Simulation summary

## AuBa$_2$ (R$\bar{3}$m)
r²SCAN results
density of states N(E) averaged over approximately E$_F$ ± 0.2 eV: 0.922 states/eV per atom
average Fermi velocity: 3.849 10⁵ m/s
directionally averaged bare plasma frequency: 2.922 eV
bare in-plane plasma frequency ω$_p$,ab: 2.753 eV
Drude plasma frequency for light polarized along c: 3.234 eV
product of resistivity and electron mean free path, averaged over directions: 24.14 10⁻¹⁶ Ω m²

## YbCuBi (P63/mmc)
r²SCAN results
avg. Bader charge (Yb): 1.38 e
avg. Bader charge (Cu): -0.30 e
avg. Bader charge (Bi): -1.08 e

## Al(111) [Fm$\bar{3}$m]/Ca$_3$PN(100) [Pm$\bar{3}$m], coincidence cell 4
r²SCAN+rVV10 results
remark: this method failed a lab check: work of separation
interface separation energy: 1.41 J m-2

## OsNiSrO$_6$ (P312)
HSE06 results
largest magnitude of the magnetisation integrated over one Ni-centred atomic sphere: 1.67 Bohr magnetons

## Al(100) [Fm$\bar{3}$m]/SrBi$_2$Ta$_2$O$_9$(100) [Cmc2$_1$]
r²SCAN+rVV10 results
minimum atom–atom distance between film and substrate: 1.80 angstrom
interface dipole Δ: -0.689 eV

## SnLaSe (I4/mmm)
LDA results
density of states N(E) averaged over approximately E$_F$ ± 0.2 eV: 0.487 states/eV per atom

## YbPbF$_7$ (P2$_1$)
r²SCAN results
saturation magnetisation μ_0M_s: 0.086 T

## BaTeF$_6$ (Fm$\bar{3}$m)
SevenNet-0 (machine-learned potential) results
volume: 26.0 Å³/atom
lab value: BaTeF6 (Fdd2): volume 16.11 Å³/atom (diffraction)

## iridium ditelluride (P2/m)
LDA results
elastic shear modulus: 49 GPa
Young's modulus of elasticity: 124 GPa

## Sc6RuZn5 (Cmmm), (010) surface, ending in Sc2Zn2 over Sc2RuZn
r²SCAN results
vacuum work function: 3.88 eV

## LuGe$_3$ (Cmcm), in the TiGe$_3$ lattice
PET-MAD-S 1.6 (machine-learned potential) results
bulk modulus: 160 GPa

## Zr4Zn3Al (P4/mmm)
r²SCAN results
Zr 4d contribution to N(E$_F$) in states per eV per Zr atom: 0.92
Zn 3d contribution to N(E$_F$) in states per eV per Zn atom: 0.011
Al 3p contribution to N(E$_F$) in states per eV per Al atom: 0.16

## AuAgTi (P4/nmm)
r²SCAN results
width of the energy range where the principal components of Re ε differ in sign: 0.00 eV
mean imaginary part of the interband dielectric function from 800 to 2500 nm: 36

## SrCd2SnSi (I4mm)
SCAN+rVV10 results
volume: 24.8 Å³/atom

## C$_8$H$_{12}$O$_4$ (P$\bar{1}$)
LDA results
theoretical smallest direct gap: 3.078 eV

## Ga$_3$Ni$_2$Dy$_3$ (Cmcm)
r²SCAN results
volume: 19.2 Å³/atom

## FrNH$_2$ (P2$_1$/m)
r²SCAN results
mean Bader basin volume V$_{Bader}$ of Fr: 43.7 Å3
mean Bader basin volume V$_{Bader}$ of N: 22.1 Å3
mean Bader basin volume V$_{Bader}$ of H: 5.4 Å3

## ordered Si$_{0.125}$Ge$_{0.875}$ (P$\bar{4}$m2), at 3 gigapascals
rSCAN results
directionally averaged hole effective mass (harmonic mean): 0.104 m_e

## C$_{24}$H$_{26}$N$_4$O$_{14}$ (P$\bar{1}$)
r²SCAN+rVV10 results
volume: 9.3 Å³/atom

## VLi$_2$TeO$_6$ (Pnn2)
r²SCAN results
electron effective mass along the b axis: 1.4 m_e
electron effective mass along [001]: 2.1 m_e
electron effective mass m$_e$* along the a direction: 4.1 m_e

## MgRuB2 (Pnma)
r²SCAN results
reflectance at a wavelength of 450 nm: 51 %
reflectance at a wavelength of 550 nm: 50 %
reflectance at a wavelength of 633 nm: 49 %
reflectance at a wavelength of 650 nm: 50 %

## CaNa$_2$SiSe$_4$ (I$\bar{4}$2m)
PBEsol results
directionally averaged hole effective mass (harmonic mean): 0.685 m_e
second-order elastic constant C$_{11}$: 49.45 GPa
second-order elastic constant C$_{12}$: 12.15 GPa
second-order elastic constant C$_{13}$: 19.88 GPa
second-order elastic constant C$_{33}$: 78.63 GPa

## AuTlGeTe$_3$ (P4/mcc)
r²SCAN results
enthalpy of formation: -0.17 eV atom⁻¹

## CuFeHf$_2$ (Fm$\bar{3}$m)
r²SCAN results
ε″ (interband, 0.5 eV): 73
ε″ (interband, 0.75 eV): 36
ε″ (interband, 1 eV): 26
ε″ (interband, 1.25 eV): 22
ε″ (interband, 1.5 eV): 17
ε″ (interband, 2 eV): 16